First-principles data

When Ba5Ga2Al3Sn (space group P-6m2) is calculated with DFT-r2SCAN, the DOS at the Fermi level (SOC included) is 0.23 per eV per atom.
When LaRhPtAs2 (space group P4/nmm) is calculated with DFT-r2SCAN, the DOS at the Fermi level (SOC included) is 0.32 per eV per atom.
When Fm-3m Pd(111) on P63/mmc Cr2AlC(0001) is calculated with r²SCAN+rVV10, the work of separation per unit area is 5.90 J/m², the closest atomic contact across the interface is 2.53 Å and the work function of Pd minus that of Cr2AlC is 0.73 eV.
When Zr on Y's site in Ba2YTaO6 (space group I4/m) is calculated with r²SCAN with HSE06 band edges (remark: further charges may be stable), the donor level (1+/0) above E_v is 5.05 eV and the donor ionization energy (1+/0) is 0.01 eV.
We ran DFT-r2SCAN on triclinic La4O12Ti3 (space group P-1, triclinic) and found that its shortest Ti–O distance is 1.86 Å and its shortest La–O distance is 2.33 Å.
We ran r²SCAN+rVV10 on triclinic Bi3Cl10Te2 (space group P-1, triclinic) and found that its average Bader volume of Bi is 20.5 Å3, its average Bader volume of Te is 35.7 Å3 and its average Bader volume of Cl is 29.7 Å3.
We ran DFT-HSE06 on orthorhombic CaO5Ti2 (space group Pbam, orthorhombic) and found that its calculated smallest valence-to-conduction band separation at the same k-point is 4.35 eV.
We ran DFT-r2SCAN on monoclinic CrGeKS3 (space group P2_1/m, monoclinic) and found that its depth of the other spin channel's band edge below the valence band maximum is 0.13 eV and its CBM offset between the two spin channels is 0.43 eV.
We ran PET-OMat-S (machine-learned potential) on rhombohedral AsBN4Si (space group R3, rhombohedral) and found that its lowest optical phonon frequency at Γ (imaginary shown as negative) is 154.4 1/cm.
When monoclinic Se7Y5 (space group C2/m, monoclinic) is calculated with r²SCAN+rVV10, the volume is 25.7 Å3/atom.
When Cu7Ag (space group P4/mmm) is calculated with DFT-r2SCAN, the Drude plasma frequency is 8.7 eV, the square root of the mean-square Fermi velocity is 1.12 ×10⁶ m/s, the total density of states at E_F (spin up + spin down) is 0.28 per eV per atom, the electron-phonon coupling parameter λ_ep is 0.14, the transport EPC parameter is 0.14 and the λ_tr-weighted median phonon energy is 17 meV.
We ran PET-OMat-S (machine-learned potential) on BaSr3Pd (space group I4mm) (remark: without LO-TO splitting) and found that its highest-frequency Γ mode without LO–TO splitting is 124 1/cm.
When triclinic CuFe4Ni7 (space group P-1, triclinic) is calculated with DFT-r2SCAN, the formation energy is -0.03 eV/atom.
When Mo(110) on MgWO4(010) (wolframite structure) is calculated with r²SCAN+rVV10 (remark: this method failed a lab check: a work of adhesion's change between two substrates), the interface separation energy is 1.15 J/m², the adhesion energy W_ad (capped at twice the metal's surface energy) is 1.15 J/m² and the Young–Dupré contact angle is 131 deg.
We ran DFT-PBEsol on full-Heusler Co2ScSn and found that its lowest optical phonon frequency at Γ (imaginary shown as negative) is 185.9 1/cm.
We ran r²SCAN with HSE06 band edges on a niobium substitutional on vanadium in monoclinic O11Se2V2 (space group C2/c, monoclinic) (remark: further charges may be stable) and found that its transition level (3+/0) above E_v is 1.11 eV and its transition level (3+/0) below E_c is 2.62 eV.
We ran MACE-MPA-0 (machine-learned potential) on rhombohedral BiCa2NbO6 (space group R3, rhombohedral) (remark: without LO-TO splitting) and found that its highest-frequency Γ mode without LO–TO splitting is 683 1/cm.
We ran MACE-MPA-0 (machine-learned potential) on a neutral vacancy on the strontium sublattice in tetragonal Ir3MgSb4Sr2 (space group P-4m2, tetragonal) (30-atom cell, from the pure elements) and found that its formation energy is 3.30 eV.
When electron transport in triclinic C6H6AgClN4O4 (space group P-1, triclinic) is calculated with r²SCAN+SOC, the thermoelectric power (TEP) at 900 K with doping of 1e+18 per cubic centimetre is -760 uV/K, the thermoelectric power (TEP) at 900 K with doping of 1e+19 per cubic centimetre is -562 uV/K, the thermoelectric power (TEP) at 900 K with doping of 1e+20 per cubic centimetre is -363 uV/K and the thermoelectric power (TEP) at 900 K with doping of 1e+21 per cubic centimetre is -160 uV/K.
We ran DFT-HSE06 on a silicon substitutional on gallium in CuAu-ordered AsGa2P (space group P-4m2, tetragonal) and found that its donor level (1+/0) above E_v is 1.86 eV and its donor ionization energy (1+/0) is 0.03 eV.
When LaCu3Al2 (space group Cmmm) is calculated with DFT-r2SCAN, the average Bader volume of La is 21.4 Å3, the average Bader volume of Cu is 17.3 Å3 and the average Bader volume of Al is 13.8 Å3.
We ran HSE06+D3 on rhombohedral CrO2Pd (space group R-3m, rhombohedral) and found that its spin magnetic moment μ_S on the chromium atom is 2.40 Bohr magnetons. Measurements on it find an ordered moment of 2.2 μB (delafossite, single crystal, for Cr, 2 K, single-crystal neutron diffraction).
We ran DFT-HSE06 on a bismuth-on-nitrogen antisite in cubic BiMg3N (space group Pm-3m, cubic) and found that its donor level (1+/0) above E_v is 0.15 eV and its donor ionization energy (1+/0) is 1.11 eV.
We ran DFT-r2SCAN on titanium tin carbide MAX phase and found that its Drude plasma frequency is 4.68 eV, its root-mean-square Fermi velocity is 5.51 ×10⁵ m/s, its ρ_0 × λ is 13.1 ×10⁻¹⁶ Ω m², its lowest Drude plasma frequency is 3.47 eV, its largest principal plasma frequency is 5.18 eV and its product of resistivity and electron mean free path along the most favourable axis is 10.4 ×10⁻¹⁶ Ω m².
When A15 AuNb3 (+3% biaxial strain in the (111) plane) is calculated with HSE12, the density of electronic states g(E) within roughly 0.2 eV on either side of the Fermi level is 0.825 states/eV per atom.
We ran DFT-r2SCAN on Ca2Ni3CuSn4 (space group P-4m2) and found that its DOS at the Fermi level (SOC included) is 0.48 per eV per atom.
When trigonal H2Ra2S (space group P-3m1, trigonal) is calculated with r²SCAN+rVV10, the E above hull is 28 meV per atom, the cohesive energy E_c is 3.44 eV/atom, the theoretical density is 5.75 g/cc and the ΔH_f (incl. SOC) is -1.224 eV/atom.
When SnClF3 (space group Cmcm) (at 3 GPa) is calculated with DFT (LDA), the effective mass of electrons is 0.40 m0.
We ran DFT-r2SCAN on trigonal CdINiO6 (space group P-31c, trigonal) and found that its calculated smallest valence-to-conduction band separation at the same k-point is 0.82 eV and its calculated band gap with SOC is 0.67 eV.
We ran DFT-r2SCAN on EuRhIn (space group Pnma) and found that its μ_0M_s is 1.20 T and its spin polarization at the Fermi level is 43 %. As measured, it has a net moment of 2.23 μB/atom (give or take 0.1, in a field of 5.5 T, at 4 K, from the magnetisation).
When ZnAl2SnO6 (space group R3) is calculated with DFT-PBEsol, the elastic stiffness constant C13 is 103.9 GPa, the elastic stiffness constant C33 is 307.3 GPa, the elastic stiffness constant C44 is 87.57 GPa, the Poisson's ratio ν_H in the Hill approximation is 0.281, the polycrystalline longitudinal sound velocity is 7.660 km/s and the transverse sound velocity v_t of the polycrystalline aggregate is 4.227 km/s.
We ran DFT-r2SCAN on cubic IrRhScZn (space group F-43m, cubic) and found that its DOS at the Fermi level (SOC included) is 0.46 per eV per atom and its atomization energy per atom with SOC is 5.01 eV/atom.